Simulation summary

## C5H4Br2OS2 (space group C2/c, no. 15), at 1 GPa
r2SCAN+D3(BJ) results
a: 14.60 angstrom
lattice parameter b: 7.772 angstrom
c: 7.103 angstrom
mass per unit volume: 2.597 g/cc
mean nearest-neighbour (NN) spacing: 1.363 angstrom
minimum first-shell coordination distance d_min of S: 1.734 angstrom
experiment: C5H4Br2OS2 (C2/c): a = 14.903, b = 7.88, c = 7.401 Å (single crystal, 100 K, single-crystal diffraction, on the paper's own axes)

## skutterudite CoSb3
rVV10 results
a: 9.221 angstrom
experiment: a = 9.034 Å (skutterudite, 298 K)

## CdI2-type SiS2 (space group P-3m1, no. 164)
r2SCAN+D3(BJ) results
a: 3.275 angstrom
c: 5.850 angstrom

## ordered CdS0.6Se0.4 (space group I-4m2, no. 119), uniaxially strained by +2% along [001]
HSE06 hybrid DFT results
a: 4.201 angstrom
c: 30.51 angstrom
mass per unit volume: 5.033 g/cc
mean nearest-neighbour (NN) spacing: 2.588 angstrom
minimum first-shell coordination distance d_min of Cd: 2.561 angstrom
distance from cadmium to the furthest atom in its first coordination sphere: 2.649 angstrom

## In2GeSTe2 (space group P3m1, no. 156)
r2SCAN meta-GGA results
a: 4.157 angstrom
c: 10.97 angstrom
mass per unit volume: 5.961 g/cc
mean nearest-neighbour (NN) spacing: 2.878 angstrom

## 2H-ScCuO2 (space group P63/mmc), +0.75% uniaxial strain along [0001]
HSE06 hybrid DFT results
a: 3.222 angstrom
c: 11.49 angstrom
mass per unit volume: 4.519 g/cc
mean nearest-neighbour (NN) spacing: 1.916 angstrom
minimum first-shell coordination distance d_min of Cu: 1.846 angstrom
distance from copper to the furthest atom in its first coordination sphere: 1.846 angstrom
experiment: unstrained ScCuO2 (P63/mmc): a = 3.216, c = 11.409 Å (11 K, diffraction)

## Cs2AgRhF6 (space group Fm-3m, no. 225)
r2SCAN meta-GGA results
a: 8.844 angstrom
mass per unit volume: 5.671 g/cc
mean nearest-neighbour (NN) spacing: 2.271 angstrom

## half-Heusler HfPtSn
revPBE+D3 results
a: 6.306 angstrom
experiment: a = 6.31 Å (diffraction)

## C54 TiSi2 (space group Fddd)
HSE06 hybrid DFT results
a: 4.777 angstrom
lattice parameter b: 8.227 angstrom
c: 8.471 angstrom
experiment: a = 4.8, b = 8.27, c = 8.55 Å (quoted from Rosenkranz and Frommeyer, on the paper's own axes)

## Zr3SiO8 (space group I-42m, no. 121), S atom occupying an O lattice site (S_O) (4-fold site), substitution level 1/32
HSE06 hybrid DFT results
a: 5.003 angstrom
c: 10.48 angstrom
avg. dopant–NN distance: 2.176 angstrom
ΔV_atom/V_atom: 2.701 %

## Si2ON2 (space group Cmc21)
BEEF-vdW results
a: 8.939 angstrom
lattice parameter b: 5.517 angstrom
c: 4.883 angstrom
experiment: a = 8.872, b = 5.492, c = 4.849 Å (diffraction, on the paper's own axes)

## D019 Mg0.75Cd0.25
PBE+D3 results
a: 6.216 angstrom
c: 4.938 angstrom
experiment: a = 6.31 Å (hP8)

## RbCuZrSe3 (space group Cmcm, no. 63)
MS2 results
a: 3.885 angstrom
lattice parameter b: 15.370 angstrom
c: 10.131 angstrom
experiment: a = 3.895 Å (single crystal, 293 K, single-crystal X-ray diffraction, on the paper's own axes)

## CaCuSn (space group Pnma, no. 62), As atom occupying a Sn lattice site (As_Sn), substitution level 1/8
r2SCAN meta-GGA results
a: 7.431 angstrom
lattice parameter b: 4.528 angstrom
c: 7.746 angstrom
⟨d⟩ from the doped site to its 4 NNs: 2.708 angstrom
ΔV_atom/V_atom: -1.368 %

## Hf2ZrSnSe8 (space group P2/m, no. 10), P atom occupying a Se lattice site (P_Se) (site 2 of 4), substitution level 1/16
rVV10 results
a: 6.665 angstrom
lattice parameter b: 3.803 angstrom
c: 12.29 angstrom
⟨d⟩ from the doped site to its 3 NNs: 2.643 angstrom
ΔV_atom/V_atom: -1.330 %

## Mg2Sc3MnS8 (space group R-3m, no. 166), at 1 GPa
DFT (PBEsol) results
a: 7.398 angstrom
c: 17.95 angstrom
mass per unit volume: 2.898 g/cc
mean nearest-neighbour (NN) spacing: 2.441 angstrom
minimum first-shell coordination distance d_min of Sc: 2.533 angstrom
distance from scandium to the furthest atom in its first coordination sphere: 2.553 angstrom